Calculated properties

Na₂U₂VS₆ (space group C2/m) by HSE -> calculated bandgap 1.73 eV
cubic cesium potassium antimonide by an optimally tuned hybrid with spin-orbit coupling -> calculated bandgap 2.00 eV [experimental value: band gap 1.0 eV (cubic, p-type photocathode)]
PdCuZn₂ (space group Fm3̄m) by r²SCAN -> calculated bandgap 0.00 eV
wurtzite gallium phosphide, (112̄0) in-plane biaxial strain of +3% by r²SCAN -> calculated bandgap 1.43 eV [experimental value: GaP (P63mc): band gap 2.19 eV (nanostructure, film, 10 K, photoluminescence excitation)]
InPb (space group P4/mmm) by HISS -> calculated bandgap 0.00 eV [experimental value: InPb (phase not stated): band gap 0 eV (a metal, no gap)]
C₁₄H₁₂Br₂O₂ (space group P1̄) by HSE -> calculated bandgap 3.31 eV
Rb₃NbSeSTe₂ (space group Cm) by optB88-vdW -> calculated bandgap 1.37 eV
ordered Sn₀.₅Ge₀.₅ (space group P3m1), (112̄0) in-plane biaxial strain of +0.75% by HISS -> calculated bandgap 0.27 eV
zinc diselenite (ZnSe₂O₅) (space group Pbcn) by HSE -> calculated bandgap 4.41 eV
KLiTe (space group P4/nmm) by r²SCAN+rVV10 -> calculated bandgap 3.10 eV
LaPtAlGe₂ (space group I4mm) by HSE -> calculated bandgap 0.00 eV
Ba3BiIr2O9 (space group C2/c) by r²SCAN -> calculated bandgap 0.09 eV